Simulation summary

formula & space group & system & measured & method & remark & result \\
\hline
BiSnF$_{5}$ & C2/c & - & - & r2SCAN & - & electron effective mass along c 0.42 m₀; electron effective mass along [010] 0.57 m₀; effective electron mass along a* 19 m₀ \\
BaCaCuSi3 & Fmmm & - & - & r2SCAN & - & d$_{NN}$(Cu–Si) 2.33 Å; closest Si–Si contact distance 2.33 Å; d$_{NN}$(Ca–Si) 3.25 Å; d$_{NN}$(Ba–Cu) 3.34 Å \\
NbAs & P-6m2 & - & NbAs (I41md): resistivity 281 μΩ cm (polycrystal, 300 K, four-probe), resistivity 35 μΩ cm (single crystal, 300 K, electrical transport) & PBEsol & doubtful & ρ$_{ab}$ (phonon-limited, 300 K) 34.54 uOhm cm; c-axis ρ$_{e}$-ph at room temperature 12.76 uOhm cm; electron-phonon coupling parameter 0.075; electron mean free path (EMFP) at room temperature 25.01 nm \\
alpha-Al$_{2}$O$_{3}$ & - & N–N complex (N$_{O}$–N$_{O}$) & - & HSE06 & shallow levels aren't counted & lowest stable net charge -2 e \\
LaNi$_{3}$Cu$_{2}$ & P6/mmm & (0001)-plane biaxial strain: +2.4% & - & r2SCAN & - & min. optical phonon freq. at Γ (imag. as negative) 53.21 cm^-1 \\
MgIr$_{3}$Si$_{7}$ & R-3c & - & - & r2SCAN & - & mean net atomic charge of Mg from Bader analysis 1.69 e; mean net atomic charge of Ir from Bader analysis -2.05 e; mean net atomic charge of Si from Bader analysis 0.64 e \\
HfRuI$_{6}$ & P-31m & - & - & PET-MAD-S 1.6+D3(BJ) (machine-learned potential) & - & cell volume per atom 34.8 Å³ per atom \\
Ti$_{2}$Zn$_{2}$C & R-3m & - & - & PBEsol & - & min. optical phonon freq. at Γ (imag. as negative) 89.38 cm^-1 \\